{"formula": "PdNiV", "sg": "No. 47", "xc": "r2SCAN meta-GGA", "net magnetization [μ_B/atom]": 0.00}
{"formula": "Ni4Mn", "sg": "No. 87", "xc": "PBEsol+SOC", "net magnetization [μ_B/atom]": 1.11, "measured": "Ni0.8Mn0.2 (alloy): saturation moment per atom 0.43 μB (96 K, at elevated temperature, not extrapolated to 0 K, magnetization)"}
{"formula": "CdTl2Te2", "sg": "No. 72", "xc": "r2SCAN meta-GGA", "net magnetization [μ_B/atom]": 0.00}
{"formula": "AgCeFrTe3", "sg": "No. 11", "xc": "r2SCAN+rVV10", "net magnetization [μ_B/atom]": 0.00}
{"formula": "CsSnBi", "sg": "C2221", "xc": "r2SCANh", "net magnetization [μ_B/atom]": 0.00}
{"formula": "BiTi2ScO6", "sg": "No. 107", "xc": "v2-sregTM", "net magnetization [μ_B/atom]": 0.17}
{"formula": "NiCs2Br5", "sg": "No. 107", "xc": "GGA-PBEsol", "net magnetization [μ_B/atom]": 0.12}
{"formula": "ThMg2S4", "sg": "No. 62", "xc": "r2SCAN meta-GGA", "net magnetization [μ_B/atom]": 0.00}
{"formula": "IrHCl6", "sg": "No. 12", "xc": "r2SCAN+rVV10", "net magnetization [μ_B/atom]": 0.00}
{"formula": "C8H10Cl2MnN4O2", "sg": "No. 15", "xc": "r2SCAN+rVV10", "net magnetization [μ_B/atom]": 0.00}
{"formula": "Pt2TaB", "sg": "No. 180", "xc": "r2SCAN meta-GGA", "net magnetization [μ_B/atom]": 0.00}
{"formula": "RuCo4Sc5", "sg": "No. 123", "xc": "r2SCAN meta-GGA", "net magnetization [μ_B/atom]": 0.00}
{"formula": "Be2PI", "sg": "No. 122", "xc": "r2SCAN meta-GGA", "net magnetization [μ_B/atom]": 0.00}
{"formula": "Co6NiPd", "sg": "Pm", "case": "Pm order with 67% unlike pairs", "xc": "HSE06 hybrid DFT", "net magnetization [μ_B/atom]": 1.54}
{"formula": "MgCaTe2", "sg": "No. 122", "xc": "HSE06+D3", "net magnetization [μ_B/atom]": 0.00}
{"formula": "FeInF6", "sg": "R-3", "xc": "r2SCANh", "remark": "not the ground state", "net magnetization [μ_B/atom]": 0.62}
{"formula": "MgV4S8", "sg": "R-3m", "xc": "r2SCAN meta-GGA", "net magnetization [μ_B/atom]": 0.00}
{"formula": "Ga4Mn2Sc", "sg": "No. 139", "xc": "WC", "net magnetization [μ_B/atom]": 0.59}
{"formula": "CuMnP2O8", "sg": "No. 11", "xc": "r2SCAN meta-GGA", "net magnetization [μ_B/atom]": 0.00}
{"formula": "NpCdTl2Cl8", "sg": "No. 10", "xc": "r2SCAN+rVV10", "net magnetization [μ_B/atom]": 0.25}
{"formula": "Co3MgO6", "sg": "No. 5", "xc": "r2SCAN+U", "net magnetization [μ_B/atom]": 0.00}
{"formula": "Pd5MnP", "sg": "No. 123", "xc": "r2SCAN meta-GGA", "net magnetization [μ_B/atom]": 0.66, "measured": "saturation moment per atom 0.5714 μB (anti-CeCoIn5-type tetragonal, powder, 2 K, isothermal magnetization)"}
{"formula": "GdCd2", "sg": "P6/mmm", "case": "(11-20) surface, 4.9 Å film", "xc": "GGA-PBEsol", "net magnetization [μ_B/atom]": 2.56}
{"formula": "MnLiTl2H6", "sg": "No. 164", "xc": "DFT-LDA", "net magnetization [μ_B/atom]": 0.20}